DFT results

Q: What does LDA give for rhombohedral phosphorus in R-3m (initial symmetry R-3m)?
A: The computed band-gap energy is 0.00 eV.
As measured, P (orthorhombic black phosphorus (A17), Cmce) has a band gap of 0.35 eV.

Task: estimate the r2SCAN with HSE06 band edges result for Mn3GaC on Si(001) (remark: this method failed its lab check).
Answer: Schottky barrier to the conduction band 0.31 eV and Schottky barrier to the valence band 0.81 eV

Task: estimate the r2SCAN+rVV10 result for an orthorhombic CdBeTe2(1 1 0) slab in Pmc2_1 (CdBeTe-terminated, with Te beneath, from the bulk band edges).
Answer: surface ionization potential (IP) 5.23 eV

Task: estimate the r2SCAN+rVV10 result for a cubic BaF2(110)/orthorhombic La3TaO7(001) junction.
Answer: minimum distance across the interface d_min 2.04 Å

Q: What does HSE06 give for hexagonal SrCdSi in P6_3/mmc?
A: The elastic stiffness c44 is 32.19 GPa, the ν_H is 0.191, the polycrystalline longitudinal elastic wave velocity v_l is 4.433 km/s, the aggregate shear-wave velocity V_S is 2.739 km/s and the Debye temperature Θ_D from the average sound velocity is 301.0 K.

Task: estimate the HSE06 result for nitrogen on the oxygen site in CaFe2O4-type strontium yttrium oxide (direct coordinates 0.29 0.25 0.82, Wyckoff symbol 4c) (remark: further charges may be stable).
Answer: FWHM at 300 K of the luminescence from electron capture by a centre of charge 0 0.61 eV

Task: estimate the r2SCAN+U result for monoclinic Sr2BiFeO6 in P2_1/c.
Answer: root-mean-square displacement of strontium atoms along a at 298 K 0.085 Å, root mean square displacement (RMSD) of Sr along the crystallographic b axis at 298 K 0.089 Å, rms vibrational amplitude of strontium in the c direction at 298 K 0.085 Å, root-mean-square displacement of bismuth atoms along a at 298 K 0.055 Å, root mean square displacement (RMSD) of Bi along the crystallographic b axis at 298 K 0.056 Å and rms vibrational amplitude of bismuth in the c direction at 298 K 0.056 Å

Q: What does r2SCAN+U give for tetragonal LiCoAlF6 in P4_2nm?
A: The energy above the convex hull is 0.0 meV per atom and the mass per unit volume is 3.71 g/cm³.

Task: estimate the r2SCAN + spin-orbit coupling result for Cu2MgSiTe4 in I-42m (remark: The undoped crystal's own electrons and holes change the coefficient by 10 μV/K or more up to 10¹⁸ per cm³ at 900 K, and the second set's often at heavier doping and lower temperature too. Those values hang on the gap, and on giving electrons and holes the same relaxation time. r2SCAN usually makes a gap too narrow. HSE06 gives these bands a gap of 1.37 eV).
Answer: relaxation-time-normalized electrical conductivity of the undoped crystal parallel to the a axis at 600 K 0.0011 ×10¹⁸ per Ω m s, relaxation-time-normalized electrical conductivity of the undoped crystal parallel to the a axis at 900 K 0.036 ×10¹⁸ per Ω m s, ratio of c-axis electrical conductivity to relaxation time at 600 K without doping 0.00083 ×10¹⁸ per Ω m s and ratio of c-axis electrical conductivity to relaxation time at 900 K without doping 0.026 ×10¹⁸ per Ω m s

Q: What does r2SCAN+rVV10 give for hexagonal W2TeSe3 in P6_3/mmc?
A: The E_f is -0.46 eV per atom.

Q: What does GW (G₀W₀@r2SCAN) give for rhombohedral Zn3GaAlSe6 in R3?
A: The computed band-gap energy is 3.02 eV.

Task: estimate the r2SCAN+rVV10 result for MnP-type tungsten phosphide in Pnma.
Answer: E_f -0.41 eV per atom

Q: What does mTASK give for orthorhombic Pb2TiSe2S2 in Fmm2 (keeping the Cd2TiSe2S2 lattice)?
A: The computed lowest direct bandgap is 0.495 eV.

Q: What does HSE06 give for tetragonal CsRb2CrO4 in I-42m?
A: The largest magnitude of the magnetisation integrated over one Cr-centred atomic sphere is 0.78 μ_B.

Task: estimate the r2SCAN result for TiTe4 in P4/mcc.
Answer: EPC constant λ 0.28, Σλ_ν/λ for the three lowest phonon branches (ν = 1–3) 28 %, critical temperature for superconductivity 0.00 K, anisotropic T_c 0.00 K, renormalized Sommerfeld coefficient γ_0(1 + λ_ep) 4.7 mJ/(K² mol of formula units) and spin-summed density of states at the Fermi energy 0.31 per eV per atom

Q: What does r2SCAN with HSE06 band edges give for O vacancy in akimotoite (MgSiO3) in R-3?
A: The ε(-/2-) − E_v is 8.00 eV and the E_c − ε(-/2-) is 0.14 eV.